{"compound": "InxGa1−xAs (x = 0.375)/InxAl1−xP (x = 0.5625) heterojunction, (001) orientation, at the in-plane lattice constant of In0.375Ga0.625As", "method": "HSE06 with spin–orbit coupling", "ΔE_c (second layer relative to the first layer) [eV]": 0.625, "ΔE_v (first layer relative to the second layer) [eV]": 0.606, "calculated energy gap of the first layer [eV]": 0.743, "calculated energy gap of the second layer [eV]": 1.97}
{"compound": "Mg2InSbN4", "space_group": "Pmn21", "system": "Pm_In", "method": "r2SCAN with HSE06 band edges", "remark": "4f levels left out", "(0/1+) charge transition level above the VBM [eV]": 0.17, "(0/1+) charge transition level below the CBM [eV]": 2.07}
{"compound": "V6RuTl", "space_group": "Pm-3", "system": "(111) surface", "method": "r²SCAN", "surface energy σ [J/m2]": 2.39}
{"compound": "FeGaRuO6", "space_group": "P-31c", "system": "temperature: 300 K", "method": "r2SCAN+U", "median free path ℓ of the phonons that carry heat [nm]": 31, "v_median of heat-carrying phonons [km s⁻¹]": 3.6, "median relaxation time of heat-carrying phonons [ps]": 6.1}
{"compound": "CsNaHfF6", "space_group": "P-31c", "method": "r²SCAN", "bulk modulus divided by modulus of rigidity": 2.59, "compressional wave velocity [km s⁻¹]": 2.81, "transverse sound velocity [km s⁻¹]": 1.42, "Debye sound velocity v_D [km s⁻¹]": 1.59, "Debye temp. [K]": 173, "minimum lattice thermal conductivity [W/mK]": 0.42}
{"compound": "Ba3Lu4O9", "space_group": "R32", "method": "r²SCAN", "Ba 5p orbital occupancy per atom": 5.9, "occupied Ba 5p band centre relative to the VBM [eV]": -11.29, "Lu 5d orbital occupancy per atom": 1.3, "occupied Lu 5d band centre relative to the VBM [eV]": -2.36, "Lu 4f orbital occupancy per atom": 14, "occupied Lu 4f band centre relative to the VBM [eV]": -1.57}
{"compound": "CsNa2Fe3(P2O7)2Cl", "space_group": "C2/c", "method": "r2SCAN+U", "Cs-site V_zz [×10²¹ V/m²]": 8.97, "electric field gradient asymmetry η at the cesium nucleus": 0.33, "absolute value of the nuclear quadrupole coupling constant of cesium [MHz]": 0.744, "highest nuclear quadrupole resonance frequency of cesium [MHz]": 0.158, "Na-site V_zz [×10²¹ V/m²]": -0.82, "electric field gradient asymmetry η at the sodium nucleus": 0.38}
{"compound": "CsRb2MoCl6", "space_group": "Pmmn", "method": "r2SCAN+U+rVV10", "Cl 3p orbital occupancy per atom": 5.6, "occupied Cl 3p band centre relative to the VBM [eV]": -2.02}
{"compound": "Ni2InSeS2", "space_group": "Cc", "method": "r²SCAN", "atomic volume [Å^3/atom]": 20.2}
{"compound": "P3121 Te(10-10) on I41/amd HfSiO4(100)", "method": "r2SCAN+rVV10 with HSE06 band edges", "ΔE_v (film relative to the substrate) [eV]": 3.59, "ΔE_c (film relative to the substrate) [eV]": -3.29}
{"compound": "Na3BO3", "space_group": "P21/c", "method": "r²SCAN", "rms displacement of O along the a axis at 298 K [angstrom]": 0.099, "rms displacement of O along the b axis at 298 K [angstrom]": 0.116, "r.m.s. amplitude of thermal vibration of O along the c-axis at T = 298 K [angstrom]": 0.113}
{"compound": "CdAlSbSe", "space_group": "R3m", "method": "PBEsol", "remark": "doubtful", "average lattice thermal conductivity at 300 K [W/mK]": 7.873, "κ_L perpendicular to c at 300 K [W/mK]": 8.426, "κ_L along the c axis at 300 K [W/mK]": 6.766, "direction-averaged lattice contribution to the thermal conductivity at 300 K with every element isotopically pure [W/mK]": 8.016}
{"compound": "NaScTe2", "space_group": "R-3m", "method": "HSE06", "calculated band gap [eV]": 1.41, "lab value": "band gap 1.2 eV (powder, optical absorption)"}
{"compound": "SrMgAgSn2", "space_group": "I-4m2", "method": "SevenNet-l3i5 (machine-learned potential)", "remark": "without LO-TO splitting", "top zone-centre optical mode [cm-1]": 205}
{"compound": "hexagonal ZnO(0001)B on benitoite-type BaTiSi3O9(0001), coincidence cell 2", "method": "r2SCAN+rVV10", "minimum interfacial distance [angstrom]": 1.67, "interface dipole potential step ΔV [eV]": -0.323}
{"compound": "orthorhombic SrSi6N8(100) on cubic BaSnO3(100)", "method": "r2SCAN+rVV10", "work of separation [J/m2]": 2.08, "minimum interfacial distance [angstrom]": 1.65, "interface dipole potential step ΔV [eV]": 2.19}